hybrid DFT (HSE06) run on SrCaMg4In2Sn2 (Amm2) finished: computed energy gap = 0.0 eV
DFT (PBEsol) run on SrCu2SiS4 (I-42m, #121) finished: softest optical mode frequency at q = 0 (negative if unstable) = 60.72 cm⁻¹, direction-averaged optical dielectric constant = 7.426, average lattice thermal conductivity at 300 K = 1.160 W/(m K), 300 K lattice thermal conductivity (LTC) transverse to the c axis = 1.378 W/(m K), lattice thermal conductivity in the c direction at 300 K = 0.723 W/(m K), mean phonon thermal conductivity κph at 300 K, excluding phonon-isotope scattering = 1.161 W/(m K)
r2SCAN+SOC run on HfP2S6 (Fdd2), holes finished: maximum power factor per unit relaxation time (PF/τ) at 300 K = 13 ×10¹⁰ W/(m K² s), maximum power factor per unit relaxation time (PF/τ) at 600 K = 16 ×10¹⁰ W/(m K² s), maximum power factor per unit relaxation time (PF/τ) at 900 K = 17 ×10¹⁰ W/(m K² s)
DD-r2SCANH with spin-orbit coupling run on ordered Mg0.75Zn0.25Te (I-42m, #121) finished: Eg^dir − Eg (DD-r2SCANH) = 0.00 eV
r2SCAN+rVV10 run on Fm-3m Co2FeAl(110) on Cmcm ScGe2(010) finished: work of separation per unit area = 3.51 J m-2, closest atomic contact across the interface = 2.38 angstrom, work function of Co2FeAl minus that of ScGe2 = -0.26 eV
r2SCAN and r2SCAN+rVV10 run on SrAg2SnSe4 (I222, #23) finished: maximum polar-mode LO frequency ωLO = 251 cm⁻¹
r2SCAN+SOC run on BaPt4As6 (C2/c, #15) (remark: The undoped crystal's own electrons and holes change the coefficient by 10 μV/K or more up to 10¹⁸ per cm³ at 600 K and up to 10¹⁹ at 900 K, and the second set's often at heavier doping and lower temperature too. Those values, of which some even have their sign reversed, hang on the gap, and on giving electrons and holes the same relaxation time. r2SCAN usually makes a gap too narrow. HSE06 gives these bands a gap of 0.64 eV) finished: 300 K undoped thermopower along the axis of third-highest σ = 278 μV K⁻¹, 600 K undoped thermopower along the axis of third-highest σ = 142 μV K⁻¹, 900 K undoped thermopower along the axis of third-highest σ = 65 μV K⁻¹
hybrid DFT (HSE06) run on AgAsSeS (Pm) finished: high-frequency relative permittivity = 16.7, index of refraction (n) = 4.08, birefringence = 1.857, sub-bandgap reflectance = 0.368, electronic polarisability = 17.8 Å³ per formula unit
DFT (r2SCAN) run on Nd2Nb3Si4 (Pnma, #62) finished: average vacancy-set energy = 2.62 eV
DFT (r2SCAN) run on Sr6HfSe8 (Fm-3m, #225) finished: shear modulus = 27 GPa, elastic modulus = 66 GPa
r2SCAN with HSE06 band edges run on orthorhombic Zr3N4, interstitial lithium finished: transition level ε(+1/0) measured down from the CBM = 0.01 eV
DFT (PBEsol) run on ZrIrGa5 (P4/mmm, #123) finished: formation energy from the elements = -0.5 eV per atom
r2SCAN+rVV10 run on Cs2Ag2HfTe4 (C222, #21) finished: Vzz(Cs) = -3.37 ×10²¹ V/m², η of the EFG at Cs = 0.37, modulus of the cesium nuclear quadrupole coupling e²Qq/h = 0.280 MHz, highest-frequency Cs NQR line = 0.059 MHz, Vzz(Hf) = -1.65 ×10²¹ V/m², η of the EFG at Hf = 0.11
r2SCAN with HSE06 band edges run on double perovskite Ba2MgWO6 (Fm-3m, #225), tungsten-site vacancy finished: transition level ε(-2/-5) measured from the VBM = 2.69 eV, transition level ε(-2/-5) measured down from the CBM = 1.63 eV
PBEsol+SOC run on Sc4SbS2 (Cmcm, #63) finished: temperature coefficient of resistance (TCR) at 300 K = 0.37 % per K, electrical resistivity at 77 K = 11 μΩ-cm, 8 nm wire resistivity at 300 K along the best of three axes = 76 μΩ-cm, current-weighted MFP at 300 K = 5.2 nm, τ_Drude (300 K) = 16 fs, electronic part of the thermal conductivity at 300 K derived from the electrical resistivity via the W–F law = 10 W/(m K)
r2SCAN+SOC run on C5H8N2O2 (Pnma) finished: hole-band spin splitting = 0.00 meV, valence-band spin-splitting coefficient α = 0.00 eV Å, CB spin splitting = 0.00 meV, spin-splitting parameter α of the conduction band = 0.00 eV Å
r2SCAN+rVV10 run on Tl2SiSe3 (P-1) finished: Tl 6s electron count per atom (filled states) = 1.9, band center ε_6s − E_VBM of occupied Tl states = -4.39 eV, Tl 6p electron count per atom (filled states) = 1.0, Si 3p electron count per atom (filled states) = 2.3, Se 4p electron count per atom (filled states) = 4.5, band center ε_4p − E_VBM of occupied Se states = -2.34 eV
PBEsol+DMFT run on Fe3As (Pm-3n, #223) finished: maximum long-time d-shell magnetic moment in the paramagnetic phase = 1.842 μB, largest instantaneous d-shell magnetic moment = 2.367 μB, quasiparticle mass enhancement = 4.414
hybrid DFT (HSE06) run on LuHSe (P-6m2) finished: computed minimum direct band gap = 2.71 eV, computed energy gap including spin-orbit interaction = 2.14 eV
r2SCAN+rVV10 with HSE06 band edges run on P-3m1 CaMg2As2(10-11) on I41/amd Mg2NF(001) finished: VBM of CaMg2As2 relative to Mg2NF = 1.30 eV, CBM of CaMg2As2 relative to Mg2NF = -0.53 eV
r2SCAN+rVV10 run on Co2MnO5(OH) (Cm, #8) finished: formation energy from the elements = -1.5 eV per atom
DFT (r2SCAN) run on BaLa2H8 (Immm, #71) finished: modulus of the lanthanum nuclear quadrupole coupling e²Qq/h = 28.5 MHz, highest-frequency La NQR line = 6.11 MHz
DFT (r2SCAN) run on LaMg5Pt2 (Immm, #71) finished: Mg–Pt nearest-neighbor distance = 2.67 angstrom, La–Pt nearest-neighbor distance = 3.14 angstrom
r2SCAN shifted to the HSE06 gap+SOC run on Li2PbCl4 (I-42d, #122) finished: refractive index at 589 nm (E ⊥ c) = 1.98, RI at 589 nm (along c) = 1.91
DFT (PBEsol) run on Hf3Rh5 (Pbam, #55) finished: atomic volume = 16 Å³/atom [measured: volume = 15.90 Å³/atom (diffraction)]
r2SCAN shifted to the HSE06 gap run on KClF (I4/mmm, #139) finished: zero-frequency electronic refractive index = 1.66, high-frequency relative permittivity = 2.74, refractive index at 589 nm = 1.70, long-wavelength birefringence = 0.549, 589 nm birefringence = 0.630, direct optical absorption onset E_onset at 1 μm⁻¹ = 5.04 eV
DFT (r2SCAN) run on La2MgGa7 (P-4m2, #115) finished: formation energy from the elements = -0.6 eV per atom
DFT (r2SCAN) run on Ca6Pb2N (Fm-3m, #225) finished: imaginary part of the dielectric constant due to interband transitions at 0.5 eV = 5.2, imaginary part of the dielectric constant due to interband transitions at 0.75 eV = 5.5, imaginary part of the dielectric constant due to interband transitions at 1 eV = 6.2, imaginary part of the dielectric constant due to interband transitions at 1.25 eV = 6.8, imaginary part of the dielectric constant due to interband transitions at 1.5 eV = 10, imaginary part of the dielectric constant due to interband transitions at 2 eV = 19
PET-OMat-S (machine-learned potential) run on V6Mo3MnCr2 (Cmmm), +2.4% uniaxial strain along [010] finished: atomic volume = 13 Å³/atom
r2SCAN with HSE06's shift run on amorphous tantalum silicon hafnium titanium oxide (Si/(Ta+Si+Hf+Ti) = 0.18, Hf/(Ta+Si+Hf+Ti) = 0.12, Ti/(Ta+Si+Hf+Ti) = 0.06) (remark: a learned potential made the glass) finished: computed Tauc optical gap = 4.788 eV, refractive index at 633 nm = 1.985
hybrid DFT (HSE06) run on MgSnO3 (Amm2, #38) finished: maximum phonon frequency at Γ (simulation cell) = 776.6 cm⁻¹
DFT (r2SCAN) run on Pb3SnS2Se2 (Cmmm, #65) finished: cell length a = 8.541 angstrom, unit-cell parameter b = 12.10 angstrom, cell length c = 4.270 angstrom, theoretical density = 7.245 g/cm^3, mean nearest-neighbour (NN) spacing = 3.004 angstrom, shortest Pb nearest-neighbour distance = 3.020 angstrom